compound & symmetry & system & method & remark & result & experimental value \\
\hline
GaRhO$_3$ & C2/m & - & DD-r2SCANH with spin-orbit coupling & - & computed energy band gap 3.30 eV & - \\
Ag$_2$Al & Pnma & interstitial H atom (H$_\text{i}$) & r2SCAN meta-GGA & - & H–host binding energy for a single guest atom -0.84 eV; partial atomic volume of a single added H atom 6.5 Å^3; ΔM$_{tot}$ of the cell on adding one H atom 0.00 Bohr magnetons & - \\
InTi$_2$Si$_2$N$_5$ & R-3m & - & r2SCAN+rVV10, from the Fermi surface & - & mean free-carrier plasma frequency ω$_{pl}$ 5.32 eV & - \\
TlHgF3 & Pm-3m & - & r2SCAN meta-GGA & - & mass density 8.27 g/cm3; cohesive energy 2.74 eV per atom & - \\
rock-salt BaS & Fm-3m & - & HSE06@PBE & - & computed lowest direct bandgap 3.191 eV & smallest direct gap 3.94 eV (NaCl structure, 2 K, at X) \\
B1 lanthanum arsenide & - & - & GGA-PBEsol & - & ν (Hill average) 0.254; polycrystalline longitudinal sound velocity 4.519 km s⁻¹; transverse sound velocity v$_t$ of the polycrystalline aggregate 2.594 km s⁻¹; Debye temperature (elastic) 280.8 K & - \\
YCo$_2$Si$_2$ & I4/mmm & - & DFT-LDA & - & density of states N(E) averaged over approximately E$_F$ ± 0.2 eV 0.558 states/eV per atom & - \\
lanthanum monosulfide & P6$_3$/mmc & - & GGA-PBEsol & - & volume 25.1 Å^3/atom & LaS (Fm-3m): volume 24.24 Å³/atom (diffraction) \\
perovskite TlCrO$_3$ & - & - & r2SCAN+U & - & computed direct gap E$_g$^dir 0.74 eV & - \\
Ga$_2$AlN$_3$ & I-4m2 & biaxially strained by +0.5% in the (001) plane & GLLB-SC & - & computed lowest direct bandgap 3.945 eV & Ga2AlN3 (alloy, P63mc): band gap 4.09 eV (film, photoluminescence peak) \\
germanium disulfide & P4$_2$/nmc & two-dimensional structure, 1 monolayer & HSE06@PBE & - & surface ionisation energy 6.32 eV & - \\
NbTa & Pm-3m & - & GGA-PBEsol & - & bulk elastic modulus 195 GPa & - \\
AlB2-type HfB2 & P6/mmm & - & r2SCAN meta-GGA & - & density of states N(E) averaged over approximately E$_F$ ± 0.2 eV 0.095 states/eV per atom & - \\
Rb$_2$SiS$_3$ & C2/m & P on the S site (P$_\text{S}$) & the study of a defect (r2SCAN+rVV10, against HSE06's band edges) & - & defect formation energy E$_f$ (E$_F$ at midgap, most favorable chemical potentials) 0.81 eV & - \\
Co2NiBe2B & P-3m1 & - & r2SCAN, harmonic & - & ω$_{upper}$/ω$_{lower}$ of the lowest phonon gap (r2SCAN, 1 if none) 1.18; phonon cutoff frequency from r2SCAN 581 cm⁻¹; min. optical phonon freq. at Γ (DFT-r2SCAN, neg. if imag.) 262 cm⁻¹; nickel phonon band centre ω$_{av}$ (r2SCAN) 247 cm⁻¹; single-axis r.m.s. atomic displacement √⟨u²⟩ of Ni at T = 298 K (r2SCAN meta-GGA) 0.056 angstrom; single-axis r.m.s. atomic displacement √⟨u²⟩ of Ni at T = 0 K (r2SCAN meta-GGA) 0.0363 angstrom & - \\
Pb5S3SeTe & R3m & (11-20) surface, 8.6 Å film & GGA-PBE & doubtful: it includes the strain energy of another functional's geometry & specific surface energy 0.23 J m⁻² & - \\
K$_2$AuBr$_4$ & P2/m & - & r2SCAN+rVV10 & - & mass density 4.25 g/cm3; decomposition energy ΔE$_d$ (compound minus competing phases) 59 meV/atom; cohesive energy 2.83 eV per atom & - \\
rock-salt ScSe & Fm-3m & - & GGA-PBEsol & doubtful & bulk resistivity at room temperature 50.0 micro-ohm cm & - \\
NbMoSe$_4$ & Pm & - & rev-vdW-DF2 & - & magnetic moment 0.00 μB per atom & - \\
K4P2O7 & Cm & - & r2SCAN meta-GGA & - & magnetic moment 0.00 μB per atom & - \\
Tl$_2$CdSnTe$_4$ & I-42m & - & HSE06 hybrid DFT & - & computed direct gap E$_g$^dir 0.93 eV & - \\
Li2Fe3O4(AsO4) & Imm2 & - & r2SCAN+U & - & highest magnetic moment on any atom 3.79 Bohr magnetons; spontaneous magnetization 0.41 T; lowest energy among non-FM spin configurations, referenced to FM -245 meV per magnetic atom & - \\
SbTe2 & C2/m & - & r2SCAN+rVV10 & - & area-normalized exfoliation energy 29.6 meV Å⁻² & - \\
Rh$_4$SbTe$_7$ & R3 & - & r2SCAN meta-GGA & - & mass density 8.68 g/cm3; decomposition energy ΔE$_d$ (compound minus competing phases) 31 meV/atom; cohesive energy 3.80 eV per atom; N(E$_F$) 0.64 per eV per atom & - \\
barium tetraborate & P2$_1$2$_1$2 & - & r2SCAN meta-GGA & - & volume 8.9 Å^3/atom & - \\
tungsten(VI) oxide & P4/nmm & - & r2SCAN+D4 & - & mass density 6.94 g/cm3; decomposition energy ΔE$_d$ (compound minus competing phases) 12 meV/atom & WO3 (P21/c): density 7.16 g/cm³ \\
SrAl2S4 & I422 & - & r2SCAN meta-GGA & - & magnetic moment 0.00 μB per atom & - \\
LaZn & Pm-3m & - & PET-OMat-S (machine-learned potential) & - & volume 26.6 Å^3/atom & volume 26.37 Å³/atom (diffraction) \\
V2B3 & Cmcm & - & GGA-PBE & - & volume 8.3 Å^3/atom & volume 8.41 Å³/atom (diffraction) \\
HfMn$_2$Ge$_2$ & I4/mmm & - & r2SCAN meta-GGA & - & formation energy per atom -0.33 eV per atom & - \\
Zr3Tl4 & P4/mbm & - & r2SCAN meta-GGA & - & computed energy band gap 0.00 eV & - \\
titanium(III) oxide & Fddd & - & r2SCAN meta-GGA & - & formation energy per atom -3.12 eV per atom & Ti2O3 (trigonal, R-3c): formation enthalpy -1521 kJ/mol (298 K) \\